First-principles data

CsHgScCl6 [P312] by HSE -> calculated lowest direct bandgap 4.07 eV, calculated band gap in the presence of spin-orbit coupling 4.04 eV, calculated direct gap Eg,dir with spin-orbit coupling included 4.04 eV
MoSi2-type OsAl2 by HSE -> calculated lowest direct bandgap 2.08 eV, calculated band gap in the presence of spin-orbit coupling 1.05 eV, calculated direct gap Eg,dir with spin-orbit coupling included 2.07 eV
RbSrPuBr6 [P-31c] by HSE -> calculated lowest direct bandgap 3.57 eV
75R-silicon carbide by HSE -> calculated lowest direct bandgap 4.09 eV, calculated band gap in the presence of spin-orbit coupling 2.86 eV; vs measured: SiC (cubic, F-43m): smallest direct gap = 6.0 eV (300 K); SiC (phase not stated): band gap = 3.23 eV (one of several polytypes)
YbBr2 (ytterbium(II) bromide) [Pbcn] by HSE -> calculated lowest direct bandgap 3.19 eV, calculated band gap in the presence of spin-orbit coupling 2.57 eV, calculated direct gap Eg,dir with spin-orbit coupling included 2.57 eV
Co(SO4)2 [P1] by r2SCAN+U -> calculated lowest direct bandgap 0.34 eV
AgPb2Br5 [C2/c] by HSE -> calculated lowest direct bandgap 3.01 eV, calculated band gap in the presence of spin-orbit coupling 2.41 eV, calculated direct gap Eg,dir with spin-orbit coupling included 2.44 eV
Be4Si3P2Se3 [P-4m2] by HSE -> calculated lowest direct bandgap 1.53 eV, calculated band gap in the presence of spin-orbit coupling 1.49 eV
corundum-type Mg4Nb2O9 by HSE -> calculated lowest direct bandgap 5.27 eV
zinc blende cadmium sulfide [F-43m] by HSE -> calculated lowest direct bandgap 2.14 eV; vs measured: band gap = 2.4 eV (zincblende, 300 K, direct)
BaAgSb [R3m] by HSE -> calculated lowest direct bandgap 0.96 eV, calculated band gap in the presence of spin-orbit coupling 0.26 eV, calculated direct gap Eg,dir with spin-orbit coupling included 0.81 eV
Ca2PtRhO6 [C2/m] by HSE -> calculated lowest direct bandgap 1.57 eV
NdYCu2O4 [P-3m1] by r²SCAN (remark: 4f levels left out) -> calculated lowest direct bandgap 2.92 eV
C4H10Co2Cs2O12P4 [P2_1/c] by HSE -> calculated lowest direct bandgap 5.34 eV
Li2PaO3 [Cmmm] by HSE -> calculated lowest direct bandgap 1.58 eV
GaTi4Se4S4 [F-43m] by r²SCAN -> calculated lowest direct bandgap 0.29 eV
MgCoSi2O6 [Pbca] by r2SCAN+U -> calculated lowest direct bandgap 3.80 eV
U(HPO3)2 (uranium(IV) phosphite) [P-3m1] by r2SCAN+rVV10 -> calculated lowest direct bandgap 1.24 eV
BaSn2S5 [Pccn], using the r2SCAN-rVV10 relaxed structure by r2SCANh -> calculated lowest direct bandgap 2.62 eV
GeWO5 [P4/n] by HSE -> calculated lowest direct bandgap 5.06 eV
CaMo2O4 [Pmmn] by HSE -> calculated lowest direct bandgap 2.82 eV
Fe2O(SO4)2 [C2/m] by HSE -> calculated lowest direct bandgap 3.91 eV
Sb2(PO4)2(P2O7) [P-3] by HSE -> calculated lowest direct bandgap 3.79 eV, calculated band gap in the presence of spin-orbit coupling 3.55 eV
monoclinic Gd2MoO6 by HSE -> calculated lowest direct bandgap 3.46 eV; vs measured: band gap = 3.28 eV (powder, absorption edge from reflection spectrum)
Li2NiH5 [Cmcm] by HSE -> calculated lowest direct bandgap 1.43 eV
La2PtN2 [I4/mmm] by HSE -> calculated lowest direct bandgap 0.18 eV, calculated band gap in the presence of spin-orbit coupling 0.00 eV
monoclinic gadolinium tungstate by HSE -> calculated lowest direct bandgap 5.30 eV, calculated band gap in the presence of spin-orbit coupling 5.21 eV
Ca2CoTaO6 [P2_1/m] by HSE -> calculated lowest direct bandgap 3.12 eV, calculated band gap in the presence of spin-orbit coupling 3.09 eV
Na2TlCl3 [P-3m1] by HSE -> calculated lowest direct bandgap 4.65 eV
PbAl2Te4 [P4/nbm] by HSE -> calculated lowest direct bandgap 1.84 eV
Fe(SCN)2 (iron(II) thiocyanate) [C2/m] by HSE -> calculated lowest direct bandgap 2.97 eV
SrGa4Se7 [Pmn21] by HSE -> calculated lowest direct bandgap 2.76 eV